Simulation summary

Q: What does r2SCAN meta-GGA give for Zr2Ti4Ga3N3 [C2/c]?
A: The mean net atomic charge of Zr from Bader analysis is 1.52 e, the mean net atomic charge of Ti from Bader analysis is 1.44 e, the mean net atomic charge of Ga from Bader analysis is -1.04 e and the mean net atomic charge of N from Bader analysis is -1.90 e.

Task: estimate the r2SCAN meta-GGA result for Cu2Ge2La [I4/mmm, No. 139].
Answer: electric field gradient V_zz at La 2.51 ×10²¹ V/m², electric field gradient asymmetry η at the lanthanum nucleus 0.00, modulus of the lanthanum nuclear quadrupole coupling e²Qq/h 12.5 MHz, highest NQR transition frequency for La 2.68 MHz, electric field gradient V_zz at Cu -1.13 ×10²¹ V/m² and electric field gradient asymmetry η at the copper nucleus 0.00

Task: estimate the r2SCAN+U result for O12P3W2 [R-3, No. 148].
Answer: m_e* (DOS) 13 mₑ, conduction-band effective DOS at 300 K 1.2e+21 cm⁻³, energy offset of the next same-spin conduction band 0.00 eV, density-of-states mass m_d* for holes 24 mₑ, N_v at 300 K 3e+21 cm⁻³ and energy separation to the next valence band of the same spin 0.00 eV

Task: estimate the HSE06 hybrid DFT result for F8RbReTl2 [P2/m, No. 10].
Answer: computed VBM–CBM gap 1.81 eV

Q: What does r2SCAN shifted to the HSE06 gap give for Ba3Sc2F12 [P4/mbm]?
A: The static refractive index n(0) is 1.55, the high-frequency dielectric constant is 2.39, the index of refraction at 589 nm is 1.56, the optical birefringence (λ → ∞) is 0.007, the optical anisotropy Δn (589 nm) is 0.008 and the Abbe value is 91.

Task: estimate the r2SCAN+rVV10 result for C14H12N4PbS2 [Pc, No. 7].
Answer: shear elastic modulus 7.8 GPa, elastic modulus (E) 19.6 GPa, Poisson's ratio ν 0.26, density 2.16 g/cc, incompressibility K 11.8 GPa and universal elastic anisotropy index 3.1

In experiments on In (I4/mmm), the plasma energy is 10.9 eV (unrestricted Drude plus two-Lorentz fit).
Task: estimate the vdW-DF-cx result for hcp In.
Answer: electronic density of states near the Fermi level (within about 0.2 eV) 0.474 states/eV per atom, ⟨v_F⟩ 13.05 10⁵ m/s, intraband plasma frequency ω_p (isotropic average) 9.659 eV, unscreened plasma energy in the basal plane 9.285 eV, free-carrier plasma energy in the c direction 10.37 eV and (ρλ)_avg over directions 7.813 10⁻¹⁶ Ω m²

Task: estimate the r2SCAN+rVV10 result for SbN2Se2 [C2/m].
Answer: ε_2^inter(3 eV) 10 and ε_2^inter(5 eV) 9.3

Task: estimate the r2SCAN meta-GGA result for Ag6YZn6 [Immm, No. 71].
Answer: free-carrier plasma frequency 5.01 eV, square root of the mean-square Fermi velocity 6.73 ×10⁵ m/s, ρ_0 × λ 14.6 ×10⁻¹⁶ Ω m², minimum plasma energy ħω_p 4.75 eV, largest principal plasma frequency 5.44 eV and ρ × λ (best axis) 12.2 ×10⁻¹⁶ Ω m²

Q: What does r2SCAN meta-GGA give for a neutral B interstitial in Sr2Mg3GaSn4 [P-4m2] (30-atom cell)?
A: The electronic density of states near the Fermi level (within about 0.4 eV) is 0.269 states/eV per atom.

Task: estimate the r2SCAN meta-GGA result for CoHfNiTi [F-43m, No. 216].
Answer: free-carrier plasma frequency 4.33 eV, square root of the mean-square Fermi velocity 3.74 ×10⁵ m/s, ρ_0 × λ 10.2 ×10⁻¹⁶ Ω m² and spin polarization P of the electric current 22 %

Task: estimate the HLE17 result for PtPdGe2 [Pmn21] (-0.75% biaxial strain in the (001) plane).
Answer: electronic density of states near the Fermi level (within about 0.2 eV) 0.283 states/eV per atom

Task: estimate the perturbation theory for the Raman spectrum (r2SCAN, on rev-vdW-DF2's modes) result for BrSbSe [Pnma, No. 62].
Answer: strongest-peak-to-total Raman area ratio A_peak/A_total 28 %

Task: estimate the HSE06 hybrid DFT result for B2MoO6Sc [C2/c, No. 15].
Answer: computed direct band gap 3.28 eV and computed fundamental gap including spin–orbit effects 3.20 eV

Q: What does r2SCAN-L give for Al substituting for Si in beta-ZrSi [Cmcm] (1 in 12) (remark: doubtful: it includes the strain energy of another functional's geometry)?
A: The ΔE_sub is 0.44 eV.

Task: estimate the r2SCAN+U+rVV10 result for ClMn2O6Sb3 [P2/c, No. 13].
Answer: d_NN(Sb–O) 1.92 angstrom, d_NN(Mn–O) 2.04 angstrom and d_NN(Mn–Cl) 2.69 angstrom

Task: estimate the r2SCAN meta-GGA result for RbK2LiPb4 [Cmcm].
Answer: computed direct band gap 0.68 eV and computed fundamental gap including spin–orbit effects 0.49 eV

Q: What does r2SCAN meta-GGA give for InPd2SnSr [P4/nmm, No. 129]?
A: The DOS at E_F with SOC is 0.55 per eV per atom.

Task: estimate the r2SCAN+rVV10 result for a SrO(100)/cubic C(100) junction.
Answer: work of separation 0.59 J/m^2, shortest distance across the interface 2.98 angstrom and interfacial dipole shift -1.10 eV

Task: estimate the r2SCAN meta-GGA result for CaCuRh [Ima2, No. 46].
Answer: formation energy per atom -0.18 eV per atom

Task: estimate the r2SCAN with HSE06 band edges result for the HfGe2/GaN(0001) interface (remark: this method failed its lab check).
Answer: Schottky barrier to the conduction band 0.98 eV and Schottky barrier to the valence band 2.17 eV

Q: What does r2SCAN meta-GGA give for Al3CoSc3Si2 [P-62m, No. 189]?
A: The modulus of the cobalt nuclear quadrupole coupling e²Qq/h is 22.4 MHz, the highest NQR transition frequency for Co is 4.80 MHz, the electric field gradient V_zz at Al is -2.10 ×10²¹ V/m², the electric field gradient asymmetry η at the aluminum nucleus is 0.38, the modulus of the aluminum nuclear quadrupole coupling e²Qq/h is 7.45 MHz and the highest NQR transition frequency for Al is 2.18 MHz.

Task: estimate the r2SCAN and r2SCAN+rVV10 result for skippenite (Bi2Se2Te).
Answer: low-frequency dielectric constant 73.3

Q: What does r2SCAN meta-GGA give for the (10-11) facet of CaP2Zn2 [P-3m1, No. 164] (outermost layer Zn, subsurface P)?
A: The E_surf is 0.55 J/m^2.